Simulation summary

Task: estimate the PBE+D3(BJ) result for AlB₅N₃Sb₃ [C2].
Answer: theoretical smallest direct gap 0.841 eV

Q: What does HSE06@PBE give for Ga₃P₂As [P3m1]?
A: The theoretical smallest direct gap is 2.105 eV.

Q: What does DFT (PBEsol) give for perovskite potassium magnesium fluoride [Pm-3m]?
A: The theoretical smallest direct gap is 7.442 eV.

Task: estimate the GW (G₀W₀@PBE) result for ordered W₀.₅Mo₀.₅Te₂ [Cm].
Answer: theoretical smallest direct gap 1.238 eV

Task: estimate the GW (G₀W₀@PBE) result for sodium chloride.
Answer: theoretical smallest direct gap 8.128 eV
As measured, NaCl (Fm-3m) has a band gap of 9.0 eV.

Q: What does DFT (PBEsol) give for Zn2STe [R3m] (+1.5% biaxial strain in the (0001) plane)?
A: The theoretical smallest direct gap is 0.300 eV.

Q: What does DFT (PBE) give for ordered PbHf₀.₅Ti₀.₅O₃ [I4/m] ((001) plane strained biaxially by +0.8%)?
A: The theoretical smallest direct gap is 2.317 eV.

Task: estimate the GW (G₀W₀@PBE) result for aluminum nitride (shear strain of +3.6% between the [0001] and [11-20] directions).
Answer: theoretical smallest direct gap 5.810 eV
As measured, unstrained AlN (2H wurtzite, P63mc) has a band gap of 6.3 eV (direct).

Q: What does r2SCAN+D4 give for a sheet of GaSe (two layers, turned 180°, Se over Se)?
A: The theoretical smallest direct gap is 2.164 eV.

Task: estimate the LAK result for ordered Sn₀.₃₇₅Si₀.₁₂₅Ge₀.₅ [P-43m] ((001) plane strained biaxially by -2.4%).
Answer: theoretical smallest direct gap 0.583 eV

Task: estimate the PBE0 result for rock-salt calcium sulfide.
Answer: theoretical smallest direct gap 5.232 eV
When it is measured, the smallest direct gap is 5.34 eV.

Q: What does HSE03 give for Sc2Ge2Te5 [P-3m1]?
A: The theoretical smallest direct gap is 0.960 eV.